Calculated properties

Formula	Symmetry	System	Method	Remark	Result	observed
Ti5Pb3	P6_3/mcm	+2.4% axial strain in the [0001] direction	mBEEF	-	density of states within about 0.4 eV of the Fermi level 0.980 states/eV per atom	-
YbRh2	Fd-3m	-	DFT (r2SCAN)	-	reflectance (450 nm) 57 %; reflectance (550 nm) 69 %; reflectance (633 nm) 74 %; reflectance (650 nm) 74 %	-
Sc3Hf4N8	C2/m	-	DFT (r2SCAN)	metallic, and in good metals electrons carry most of the heat	electronic thermal conductivity by Wiedemann Franz at 300 K 34 W/(m K); bulk over shear modulus 1.31; longitudinal sound speed 7.12 km/s; transverse sound speed 4.38 km/s; mean sound speed 4.84 km/s; Debye temperature 627 K; minimum lattice thermal conductivity 1.7 W/(m K)	-
melt-quenched amorphous FeSn	-	-	DFT (r2SCAN)	a learned potential made the glass; the alloy has partly unmixed; this method failed its lab check	vibrational thermal conductivity at 300 K 0.35 W/(m K)	-
Ca2SnO4	Imma	-	r2SCAN shifted to the HSE06 gap	-	refractive index at 589 nm (along a) 1.86; refractive index at 589 nm (along b) 1.81; refractive index at 589 nm (along c) 1.85	-
SrSn4Se8	R-3m	-	hybrid DFT (HSE06)	-	calculated band gap 0.00 eV	-
Co2Ga3(10-10)	P-3m1	terminated by a half layer of Ga over CoGa	DFT (r2SCAN)	-	work function 4.35 eV	-
RbIn5S8	C2/m	indium antisite on the rubidium site (InRb), at the defect's most favorable μ limit	r2SCAN with HSE06 band edges	further charges may be stable	formation energy with Fermi level at valence band top (charge +2) -2.42 eV; formation energy with Fermi level at valence band top (charge +1) -0.63 eV; formation energy with Fermi level at valence band top (charge 0) 0.40 eV	-
TiTaW4	Cmmm	-	DFT (r2SCAN)	-	absorption of a small sphere in water (400 to 700 nm) 11 μm²/μm³; absorption of a small sphere in water (700 to 1350 nm) 4.3 μm²/μm³	-
SrAgZn2Sn	Imm2	-	DFT-PBEsol	-	density of states within about 0.2 eV of the Fermi level 0.453 states/eV per atom; shear modulus (Hill average) 23.81 GPa; Young's modulus (Hill average) 62.88 GPa; Drude plasma energy (mean over directions) 5.703 eV; resistivity times mean free path, ρλ (mean over directions) 12.32 10⁻¹⁶ Ω m²; Poisson's ratio (Hill average) 0.321	-
Co2O3	Pbca	-	r2SCAN+U	-	energy above hull 66 meV/atom; density 6.60 g/cm³	Co2O3 (phase not stated): density = 5.18 g/cm³ (288 to 298 K)
L12 NbRh3	-	-	DFT (r2SCAN)	-	zero point swelling 0.31 % of volume; volume at 300 K 14.56 Å³/atom; density at 300 K 11.45 g/cm³; static bulk modulus 273 GPa; bulk modulus at 0 K 269 GPa; bulk modulus at 300 K 264 GPa	volume = 14.34 Å³/atom (diffraction)